amorphous Se51Ge34Te15
functional: r²SCAN+rVV10
remark: a learned potential made the glass; this method failed its lab check; its conductivities tend to be low
Allen-Feldman thermal conductivity (100 K): 0.131 W/(m K)
Allen-Feldman thermal conductivity (150 K): 0.140 W/(m K)
Allen-Feldman thermal conductivity (200 K): 0.144 W/(m K)
Allen-Feldman thermal conductivity (250 K): 0.145 W/(m K)
Allen-Feldman thermal conductivity (400 K): 0.148 W/(m K)
Allen-Feldman thermal conductivity (500 K): 0.148 W/(m K)

TeI4 (space group P-1)
functional: r²SCAN+rVV10
formation energy: -0.1 eV/atom
experiment: TeI4 (phase not stated): formation enthalpy -42.16 kJ/mol, or -0.08739 eV/atom (298.15 K, e.m.f.)

Hf2PbO6 (space group Pbcn, orthorhombic)
functional: r2SCAN
volume: 13 Å³/atom

LaCuAl4 (space group Cmcm)
functional: r2SCAN
states at the Fermi level per eV per atom of its element (La 5d): 0.42
states at the Fermi level per eV per atom of its element (La 4f): 0.11
states at the Fermi level per eV per atom of its element (Cu 3d): 0.061
states at the Fermi level per eV per atom of its element (Al 3p): 0.20

Gd2S3-type yttria (space group Pnma, orthorhombic), fluorine substituting for oxygen (F(O)), Wyck. 4c, x/a = 0.03, y/b = 0.25, z/c = 0.39
functional: r²SCAN with HSE06 band edges
transition level above valence band (+1/0): 4.26 eV
transition level below conduction band (+1/0): 0.02 eV

DyZr3Ir2 (space group Pmc21)
functional: r2SCAN
remark: 4f moments left out
magnetic moment: 0.0 μB/atom

C2H14N2O16P4Sc2 (space group P2/c)
functional: r²SCAN+rVV10 shifted to the HSE06 gap
refractive index at 589 nm (at 52° from a): 1.62
refractive index at 589 nm (along b): 1.62
refractive index at 589 nm (at 23° from c): 1.66

half-Heusler ZrPdPb (space group F-43m), at 600 K
functional: r2SCAN
cubic forces at classical thermal displacements percent of harmonic: 21
four phonon percent of heat carrying phonons scattering: 8
tunnelling percent of conductivity: 1

orthorhombic antimony sulfide
functional: rev-vdW-DF2
volume: 24 Å³/atom
experiment: volume 24.33 Å³/atom (225 K, diffraction)

LaCu4Zn (space group F-43m)
functional: r2SCAN
field gradient Vzz (La): 0.00 ×10²¹ V/m²
field gradient Vzz (Cu): -5.12 ×10²¹ V/m²
field gradient's asymmetry (Cu): 0.00
quadrupole coupling size (Cu): 27.3 MHz
highest NQR line (Cu): 13.6 MHz
field gradient Vzz (Zn): 0.00 ×10²¹ V/m²

Pt3Si on Ge(110)
functional: r²SCAN with HSE06 band edges
electron barrier: 0.624 eV
hole barrier: 0.0287 eV

C10H13N3O6 (space group P1, triclinic)
functional: r²SCAN+rVV10
mean Bader charge (C): 0.74 e
mean Bader charge (H): 0.31 e
mean Bader charge (O): -1.26 e
mean Bader charge (N): -1.30 e